Simulation summary

* RuAl in contact with 4H-SiC(000-1): r2SCAN with HSE06 band edges (remark: this method failed its lab check) n-type Schottky barrier 2.12 eV, p-type Schottky barrier 1.02 eV
* double perovskite NaLaMgWO$_6$ in C2/m: DFT (r2SCAN) E$_{coh}$ (SOC) 6.03 eV per atom
* GaAl7N8 in Amm2, neutral Al vacancy (site 1 of 5), 48-atom cell: hybrid DFT (HSE06) theoretical largest spacing between adjacent energy levels near the Fermi level 3.356 eV, theoretical HOMO-LUMO gap 0.123 eV, maximum spin magnetic moment on a single atom 0.465 μ_B
* monoclinic nickel dihydroxide (Ni(OH)$_2$) in Cm: r2SCAN+U convex hull distance ΔE$_{hull}$ 0.0 meV atom⁻¹, mass density 4.10 g cm⁻³ [observed: Ni(OH)2 (β, P-3m1): density 3.946 g/cm³]
* tetragonal TiNbPt$_6$ in P4/mmm: r2SCAN+SOC E$_f$ -0.72 eV per atom
* trigonal Ca$_3$Sc$_3$Ge$_2$TaO$_{14}$ in P321: TPSS theoretical direct gap E$_g$,dir 4.444 eV
* hexagonal MgHfPd$_2$ in P6$_3$/mmc, gold replacing palladium, 1/16 substitution: DFT (r2SCAN) substitution energy E$_{sub}$ 0.20 eV
* orthorhombic TbOsB$_2$ in Pnma: DFT (r2SCAN) (remark: 4f moments left out) total magnetic moment per atom 0.00 μ_B/atom
* triclinic C$_{13}$H$_{11}$ClO$_3$S in P-1: r2SCAN+rVV10 shifted to the HSE06 gap n (λ = 589 nm, E at 49° to a) 1.63, real part of the refractive index at 589 nm with the electric field 40° off the b axis 1.86, n (λ = 589 nm, E at 28° to c) 1.93
* tetragonal NiPt$_4$ (121) surface in I4/m, outermost layer NiPt$_4$, subsurface NiPt$_4$: DFT (r2SCAN) E$_{surf}$ 1.67 J/m²
* hexagonal BaRh$_2$Cu$_3$ in P6/mmm: DFT (PBEsol) atomic volume 16.1 Å³ per atom
* HgCd3Te4 in P-43m: hybrid DFT (HSE06) theoretical minimum vertical gap between the valence and conduction bands 1.12 eV [observed: Cd0.75Hg0.25Te (alloy, F-43m): optical gap 1.03 eV (film, electrodeposited, annealed at 300 C, optical absorption)]
* monoclinic RbFeS$_2$ in C2/c, for T = 300 K: r2SCAN+rVV10 third-order anharmonic force in classically sampled thermal configurations as a percent of the harmonic force 21, 4ph percentage of the scattering rate of heat-carrying modes 12, percentage of lattice thermal conductivity from wave-like tunnelling 5
* orthorhombic Mg$_3$CuO$_4$ in Cmmm: DFT (PBEsol) total magnetic moment per atom 0.12 μ_B/atom
* alpha-trimanganese tetroxide: HSE06+D3 (remark: D3 may have made this false) B$_0$ 151 GPa [observed: bulk modulus 134 GPa (tetragonal spinel, powder, high-pressure XRD)]
* tetragonal Tl$_4$VSe$_4$ in I-42m: r2SCAN+rVV10 n(Tl 6s) per atom summed over filled states 1.8, thallium 6s band centre (filled states only, Fermi level at zero) -5.51 eV, n(Tl 6p) per atom summed over filled states 1.0, n(V 3d) per atom summed over filled states 3.7, vanadium 3d band centre (filled states only, Fermi level at zero) -2.41 eV, n(Se 4p) per atom summed over filled states 4.5
* orthorhombic ZrTi$_5$Zn$_6$ in Immm: DFT (r2SCAN) (remark: metallic, and in good metals electrons carry most of the heat) Pugh ratio (K/G) 2.15, longitudinal elastic wave velocity (v$_l$) 5.34 km/s, shear sound velocity 2.86 km/s, v$_m$ 3.19 km/s, Debye temperature 379 K, lower limit of lattice thermal conductivity 0.98 W/m-K
* Tm2Rh3Ge5 in C2/c, (20-1) surface: DFT (r2SCAN) E$_{surf}$ 1.07 J/m²
* MgEr in contact with ZnO(000-1): r2SCAN with HSE06 band edges (remark: this method failed its lab check; 4f levels left out) n-type Schottky barrier -0.48 eV, p-type Schottky barrier 2.98 eV
* rhombohedral Cs$_4$HgSb$_2$ in R-3m: r2SCAN+rVV10 m$_h$ (∥ ab) 1.5 m_e, hole effective mass along the c axis 1.4 m_e
* trigonal MoVS$_3$Se in P3m1: rVV10 atomic volume 18.9 Å³ per atom
* Ag8Sb5As3S16 in P1: DFT (r2SCAN) average volume of silver atoms by Bader partitioning 20.1 Å3, average volume of antimony atoms by Bader partitioning 21.7 Å3, average volume of arsenic atoms by Bader partitioning 19.2 Å3, average volume of sulfur atoms by Bader partitioning 23.6 Å3
* monoclinic CsTl$_2$TiBr$_6$ in C2/m: r2SCAN+U+rVV10 convex hull distance ΔE$_{hull}$ 64 meV atom⁻¹, mass density 4.92 g cm⁻³, E$_{form}$ (SOC) -1.303 eV per atom
* Sn(100) on Sn-ended CaSnO3(010) (orthorhombic perovskite structure): r2SCAN+rVV10 with HSE06 band edges n-type Schottky barrier 1.13 eV